Computed values

We ran HSE06 on C3H6O2 in P2_1/c and found that its calculated lowest direct bandgap is 6.88 eV and its calculated band gap with SOC is 6.80 eV.
We ran r²SCAN on AgPtPd2 in P4/mmm and found that its calculated electronic band gap is 0.00 eV.
When ScGaAlN3 in Imm2 is calculated with WC, the average electron effective mass is 0.48 mₑ.
We ran HSE06 on Fe2GaO2(BO3) in Pbam and found that its calculated electronic band gap is 2.25 eV.
We ran r2SCAN+rVV10 with HSE06 band edges on Nd at the Bi position in guanajuatite (bismuth selenide) (4c site (0.01, 0.25, 0.17), most favorable growth conditions for this defect) and found that its E_form (EF at midgap) is 0.20 eV.
When Fr2YCuCl6 in Fm-3m is calculated with r2SCAN+rVV10, the average Bader volume of Fr is 38.7 Å^3, the average Bader volume of Y is 13.8 Å^3, the average Bader volume of Cu is 12.6 Å^3 and the average Bader volume of Cl is 29.3 Å^3.
We ran HSE06 on CaNiF5 in C2/c and found that its max abs(m) in Ni atomic spheres is 0.85 μB.
We ran r²SCAN on Ba3LaRhO6 in R-3c (600 K) and found that its a-axis lattice thermal conductivity of a single 100 nm grain is 1.7 W/(m·K), its b-axis κph within one 100 nm crystallite is 1.7 W/(m·K) and its κL ∥ c (within one 100 nm grain) is 2.5 W/(m·K).
We ran r²SCAN on Au8GaAl2 in C2/m and found that its average Bader volume of Au is 20.6 Å^3, its average Bader volume of Ga is 13.1 Å^3 and its average Bader volume of Al is 6.2 Å^3.
When LaCuO2 in P6_3/mmc (+1% isotropic strain within the (0001) plane) is calculated with HSE06, the calculated electronic band gap is 3.83 eV.
We ran r²SCAN on La3Fe2Si2N3 in I4/mmm and found that its interband ε2 averaged over 800–2500 nm is 8.0.
When La2Ti4Pd3Rh in Amm2 is calculated with PBEsol (remark: doubtful: it relaxed to a cell whose proportions differ from the given one's by over 8%), the density of states N(E) averaged over approximately EF ± 0.4 eV is 0.935 states/eV per atom, the modulus of rigidity (Hill average) is 33.57 GPa, the E_VRH is 91.62 GPa, the highest zone-center phonon frequency of the computed cell is 301.4 cm^-1, the ΔH_mix relative to LaTi2Rh2 (I4/mmm) and LaTi2Pd2 (I4/mmm) is -12.21 meV per atom and the polycrystalline Poisson's ratio ν (Hill average) is 0.365.
When the EuCdPb(11-20) surface in P6_3mc (7.5 Å thin film) is calculated with r²SCAN, the workfunction is 3.79 eV.
When EuMgF4 in Cmcm is calculated with r2SCAN shifted to the HSE06 gap, the long-wavelength limit of the optical refractive index n∞ is 1.50, the optical permittivity ε_opt is 2.26, the refractive index at 589 nm is 1.52, the birefringence in the long-wavelength limit is 0.014, the birefringence value (Δn) at λ = 589 nm is 0.014 and the Abbe's number is 44.
When Sc4ZrCu in P4/mmm is calculated with r²SCAN, the occupation n_3d per Sc atom is 1.8, the Sc 3d-band center vs. EF (occupied states) is -1.13 eV, the occupation n_4d per Zr atom is 3.3, the Zr 4d-band center vs. EF (occupied states) is -1.11 eV, the occupation n_3d per Cu atom is 9.7 and the Cu 3d-band center vs. EF (occupied states) is -3.45 eV.
When hole carriers in Sr2ScSbO6 in P2_1/c is calculated with HSE06 + SOC, the maximum power factor per unit relaxation time (PF/τ) at 300 K is 29 ×10¹⁰ W/(m K² s), the maximum power factor per unit relaxation time (PF/τ) at 600 K is 46 ×10¹⁰ W/(m K² s) and the maximum power factor per unit relaxation time (PF/τ) at 900 K is 51 ×10¹⁰ W/(m K² s).
We ran HSE06 on NaGa3SnP4 in P3m1 (temperature: 300) and found that its highest principal lattice thermal conductivity at 300 K from the Peierls–Boltzmann equation with the HSE06 hybrid functional is 10.65 W/(m·K), its isotopically pure mean κL at 300 K (HSE06, BTE) is 7.89 W/(m·K), its fraction of the scattering of heat-carrying phonons arising from four-phonon (4ph) processes in an HSE06 Boltzmann transport calculation at 300 K is 18.3 %, its Λ50 at 300 K (phonon BTE, HSE06) is 39.2 nm, its κph(300 K) along a from HSE06 Boltzmann transport calculations is 10.65 W/(m·K) and its lattice thermal conductivity along the b axis at 300 K from the Boltzmann transport equation with HSE06 is 10.65 W/(m·K).
We ran r²SCAN on K2PtNpO6 in I4/mmm and found that its m(Pt) is 0.48 μB and its m(Np) is -0.42 μB.
When Sc3VO6 in R-3 is calculated with r2SCAN+U, the mean onsite force constant of the scandium atoms is 254 N/m, the mean onsite force constant of the vanadium atoms is 327 N/m and the mean onsite force constant of the oxygen atoms is 192 N/m.
We ran r2SCAN+U+rVV10 on Fr2MnCl5 in I4mm and found that its enthalpy of formation is -1.80 eV per atom.
We ran r2SCAN+rVV10 on Na3GeSe3 in P2_1/c and found that its average Bader charge of Na is 0.86 e, its average Bader charge of Ge is 0.78 e and its average Bader charge of Se is -1.11 e.
When Sr5Ge3 in P4/ncc is calculated with r²SCAN, the net spin moment is 0.00 Bohr magnetons per atom.
We ran r2SCAN+rVV10 on As–Sb–Se glass (23 at.% As, 23 at.% Sb and 54 at.% Se) (remark: a learned potential made the glass; its conductivities tend to be high) and found that its minimum thermal conductivity κ_min at 300 K from the Cahill model is 0.27 W/(m·K), its high-temperature k_min from the Cahill model is 0.27 W/(m·K), its speed of sound (longitudinal) is 2.26 km s⁻¹ and its transverse speed of sound is 1.18 km s⁻¹.
We ran r2SCAN+U and HSE06 on cobalt pyrovanadate in C2/m and found that its maximum polar-mode LO frequency ωLO is 1025 cm^-1.
When Ti6AuSb in Pm-3 is calculated with r²SCAN, the abs(CQ) for Sb is 1.53 MHz and the highest nuclear quadrupole resonance frequency of antimony is 0.458 MHz.
As measured, Ba2In2O5 (Ima2) has an optical gap of 2.94 eV (at an unstated temperature, by diffuse reflectance spectroscopy, on a polycrystal). We ran DD-PBE0+SOC on barium indate in Ima2 (+1% isotropic strain within the (001) plane) and found that its calculated electronic band gap is 2.74 eV.
When Ti2Co3Ir3 in Pmmm is calculated with r²SCAN, the bulk modulus K is 218 GPa.
We ran r2SCAN + SOC on VRhPdAu in P4mm and found that its MAE density is -0.23 MJ/m³ and its magnetocrystalline energy is -0.087 meV per magnetic atom.
We ran r²SCAN on Sc6Ge2Te3Se in C2/m and found that its occupation n_5s per Te atom is 1.7, its Te 5s-band center vs. EF (occupied states) is -12.39 eV, its occupation n_5p per Te atom is 4.7, its Te 5p-band center vs. EF (occupied states) is -3.99 eV, its occupation n_4p per Se atom is 4.8 and its Se 4p-band center vs. EF (occupied states) is -4.99 eV.
When CaYAgSn in F-43m is calculated with r²SCAN, the bulk modulus K is 57 GPa.
We ran HSE06 on CuSiAsSe in R3m (remark: doubtful) and found that its calculated electronic band gap is 0.24 eV.
When NaSeO4 in P-1 is calculated with r²SCAN (remark: doubtful), the directional harmonic mean hole mass ⟨1/mh*⟩⁻¹ is 7.773 mₑ.